Calculated properties

Co5 In1 Sc12 in Immm by r2SCAN → V/N 19.5 Å³/atom
Au3 Ba7 Sr1 in Cm by r2SCAN+rVV10 → exfoliation energy per unit area 33.8 meV Å⁻², energy per atom required to isolate a layer from the bulk 228 meV atom⁻¹, E_exf (lower-energy stacking) 34.8 meV Å⁻², monolayer DOS at E_F 0.94 per eV per atom, Φ_monolayer 2.47 eV
C6H5Br3Se in C2/c, (010) facet, terminated by 2 H over 2 H, 4 C, C2H2, C2H2 and 4 C, from the bulk band edges by HSE06 → surface electron affinity (EA) 3.24 eV
Cl8 Cs3 Cu2 Mn1 in P21/m by r2SCAN+U+rVV10 → DOS at the Fermi level 0.31 per eV per atom
C4 Hf1 Si4 Sn1 in Cm, -3% biaxial strain parallel to (001) by HSE06 → computed energy band gap 0.00 eV
LaZrNO2 in Imma by MACE-MPA-0+D3(BJ) (machine-learned potential) → frequency of the lowest Γ-point optical mode (negative values denote imaginary frequencies) -43.35 cm^-1
Sr2Fe2P2N in C2/m by r2SCAN → ∂E_g/∂p -37.9 meV/GPa, computed band-gap deformation potential dE_g/d ln V 2.59 eV, computed change in the smallest direct energy gap per unit volumetric strain 2.52 eV, logarithmic volume derivative of the magnetic moment 0.61, incompressibility K 68.4 GPa
Hf2 In3 Zr1 in Cmmm by r2SCAN → stiffness coefficient c44 84.1 GPa, stiffness coefficient c55 84.1 GPa, stiffness coefficient c66 64.6 GPa
orthorhombic CaTiO3(100) covered by C15 LuIr2(110) by r2SCAN+rVV10 → shortest distance across the interface 2.06 angstrom, potential step due to the interface dipole -0.23 eV
Al2 O7 Si2 in C2/c, temperature: 600 K by r2SCAN → cubic anharmonic force as a percentage of the harmonic force at classical thermal displacements 17, 4ph percentage of the scattering rate of heat-carrying modes 13, coherence contribution to lattice thermal conductivity in percent 10
O30 Te9 W1 in R-3 by r2SCAN → net spin moment 0.00 Bohr magnetons per atom
Bi2 Cs2 Mn1 S5 in Pnma by HSE06 → computed energy band gap 2.37 eV
half-Heusler ScAuSn in F-43m, Au vacancy by r2SCAN with HSE06 band edges → transition level ε(0/-) measured from the VBM 0.03 eV, transition level ε(0/-) measured down from the CBM 0.28 eV
Sr3Y3ScTe8 in R-3m by r2SCAN+rVV10 (remark: metallic, and in good metals electrons carry most of the heat) → Pugh ratio (K/G) 1.68, longitudinal speed of sound 3.90 km s⁻¹, transverse sound velocity 2.25 km s⁻¹, mean acoustic wave velocity 2.49 km s⁻¹, θ_Debye 230 K, theoretical minimum κ_L 0.45 W/mK
Cu1 Lu1 Te2 in P3m1 by r2SCAN → compression modulus 56 GPa
SrRuTaO6 in P312 by r2SCAN and HSE06 → largest ω_LO among the polar modes 723 cm^-1
Fe3 Pt1 in P63/mmc by r2SCAN → V/N 13.2 Å³/atom [experiment: Fe3 Pt1 (Pm-3m): volume = 14.49 Å³/atom (diffraction)]
Mo1 Rh2 Zr3 in P-3m1 by r2SCAN → DOS at the Fermi level 0.56 per eV per atom
In1 Ru3 V2 in P4/mmm by r2SCAN → interband ε_2 at 0.5 eV 36, interband ε_2 at 0.75 eV 25, interband ε_2 at 1 eV 30, interband ε_2 at 1.25 eV 40, interband ε_2 at 1.5 eV 44, interband ε_2 at 2 eV 38
Ga3 Pt4 Sc2 in C2/m by r2SCAN → interband ε_2 at 3 eV 11, interband ε_2 at 5 eV 9.5
Ni1 O6 Sn1 Te1 in P-31c, temperature: 300 K by r2SCAN+U → median free path of the heat carriers 130 nm, median group speed of heat-conducting phonon modes 3.7 km s⁻¹, τ_median of heat-conducting phonons 28 ps
Ca1 Cl1 Fe1 O2 in C2/m by r2SCAN+U → mean onsite force constant of the calcium atoms 112 N/m, mean onsite force constant of the iron atoms 283 N/m, mean onsite force constant of the oxygen atoms 194 N/m, mean onsite force constant of the chlorine atoms 50 N/m
Bi1 La1 Pd1 in F-43m by revPBE+D3 → C33 142 GPa, C44 31.4 GPa, C66 31.4 GPa
V12CoSi3 in Pmmm by r2SCAN → stiffness coefficient c44 103 GPa, stiffness coefficient c55 105 GPa, stiffness coefficient c66 88.8 GPa
TmCuZnS3 in R3m, temperature: 300, mass of: Cu, mass: 23.0 by Boltzmann equation in r2SCAN+rVV10, with Cu's mass set to 23 → wave-like tunneling fraction of the lattice thermal conductivity at 300 K from the Boltzmann transport equation in r2SCAN with the mass of one element altered 1.77 %, four-phonon scattering fraction for heat-carrying modes at 300 K from the Boltzmann transport equation with r2SCAN and an altered atomic mass for one element 9.3 %, phonon MFP at 50% κ_L accumulation at 300 K from the r2SCAN BTE with the atomic mass of one element modified 133.9 nm, κ_L along a at 300 K (BTE, r2SCAN, one element's mass modified) 9.92 W/mK, r2SCAN lattice thermal conductivity κ_lat in the b direction at 300 K from the Boltzmann transport equation with one element's mass altered 9.92 W/mK, c-axis lattice thermal conductivity at 300 K from the Boltzmann transport equation in r2SCAN with the atomic mass of one element altered 7.41 W/mK
R-Nb2O5 in C2/m, (010) surface, 5.7 Å film by HSE03 → surface ionisation energy 7.26 eV [experiment: Nb2O5 (phase not stated): surface ionisation energy = 7.79 eV]
LaY2TaO7 in Cmcm by r2SCAN → Pugh ratio (K/G) 1.80, longitudinal speed of sound 6.59 km s⁻¹, transverse sound velocity 3.73 km s⁻¹, mean acoustic wave velocity 4.14 km s⁻¹, θ_Debye 515 K, theoretical minimum κ_L 1.4 W/mK
ordered Ca2ZnSb0.5As0.5Bi in Cm by PET-OMAD-S (machine-learned potential) → frequency of the lowest Γ-point optical mode (negative values denote imaginary frequencies) 45.46 cm^-1
Al1 C1 N1 Si1 in R3m by HSE06 → computed energy band gap 2.72 eV
Na3 O1 P1 S3 in Cmc21 by r2SCAN → max. EO coefficient r_ij 1.57 pm/V, maximum n³r 9.15 pm/V, maximum electro-optic figure of merit n³r/ε (ε along the field) 1.07 pm/V
SeS2 in P1 by r2SCAN+rVV10 and r2SCAN → strongest IR peak position 207 cm^-1, highest infrared intensity among the vibrational modes 8.22 km/mol, total infrared absorption intensity 37.7 km/mol, largest ω_LO among the polar modes 461 cm^-1
In2 Mg1 Pd1 in Cmcm by r2SCAN → stiffness coefficient c11 64.3 GPa, stiffness coefficient c12 71.4 GPa, stiffness coefficient c13 60.3 GPa, stiffness coefficient c22 130 GPa, stiffness coefficient c23 56.2 GPa, stiffness coefficient c33 127 GPa